## MoReBe4 (F-43m, no. 216)
r2SCAN results
magnetic moment: 0.00 μB/atom

## Ba2N (R-3m, no. 166), strained +4.5% in shear between [11-20] and [0001]
revPBE results
density of states within about 0.2 eV of the Fermi energy: 0.512 states/eV per atom
Fermi-surface average of vF: 3.226 10⁵ m/s
strain energy: 0.800 meV atom⁻¹
shear stress: 0.175 GPa

## Ag3FeCl6 (P21/c, no. 14)
r2SCAN+rVV10 results
mass density: 4.68 g/cc
E_hull (compound itself excluded from the hull): 2 meV atom⁻¹
cohesion energy: 3.09 eV per atom

## diamond (C) with 10^19.3 cm⁻³ of boron incorporated during growth at 1700 °C
VASP (PBEsol with hybrid band edges) results
remark: an upper limit
log10 of the compensating charge concentration in cm⁻³: 12

## chalcopyrite CuGaTe2 (I-42d)
r2SCAN results
mass density: 5.90 g/cc
E_hull (compound itself excluded from the hull): -36 meV atom⁻¹
cohesion energy: 3.16 eV per atom
expt.: density = 5.99 g/cm³ (chalcopyrite), cohesive energy = 3.239 eV per atom (heat of atomization)

## BaPr2NiO5 (Immm)
r2SCAN+U results
mean atomic volume: 15.2 Å³/atom
expt.: volume = 14.85 Å³/atom (diffraction)

## LaAuS (Pnma, no. 62)
r2SCAN+rVV10 results
calculated energy gap: 0.95 eV

## Pr4CoIr3O14 (R-3m, no. 166), nonmagnetic calculation
r2SCAN+U results
mass density: 8.47 g/cc
density of states at the Fermi level: 0.475 per eV per atom

## Rb3TaO4 (C2, no. 5)
r2SCAN results
ΔHf: -2.37 eV per atom

## Be2SiO4 (R-3, no. 148)
r2SCAN+rVV10 results
lowest optical phonon frequency ω_opt(Γ): 160 1/cm
highest phonon frequency at Γ with the non-analytical term correction: 1127 1/cm

## LiHg2ScO4 (C2/m, no. 12)
HSE06 results
calculated energy gap: 3.62 eV

## full-Heusler Fe2NbAl
PBEsol, fully quasi-harmonic results
direction-averaged CLTE (PBEsol, full QHA, T = 300 K): 7.1 ppm/°C

## KTaV2O8 (P-3m1, no. 164), nonmagnetic calculation
r2SCAN results
mass density: 3.82 g/cc
cohesion energy: 6.13 eV per atom

## LaNi2B2C (I4/mmm, no. 139)
PET-OMAD-S (machine-learned potential) results
mean atomic volume: 11.4 Å³/atom

## VRuSi (F-43m, no. 216)
PBEsol results
density of states within about 0.2 eV of the Fermi energy: 1.574 states/eV per atom
Fermi-surface average of vF: 2.286 10⁵ m/s
Voigt–Reuss–Hill shear modulus: 38.61 GPa
modulus of elasticity (Hill average): 108.8 GPa
elastic stiffness c11: 237.7 GPa
elastic stiffness c12: 179.8 GPa

## LiSnSb (F-43m, no. 216), wavelength: 210, thickness: 10
r2SCAN results
minimum plasma frequency over polarization directions: 2.91 eV
energy Epl of the lowest-lying plasmon: 4.69 eV
energy width ΔE of the transparent range above the lowest plasmon resonance: 0.00 eV
reflectance R at λ = 210 nm: 51 %
L*: 95
colour coordinate a*: 0.00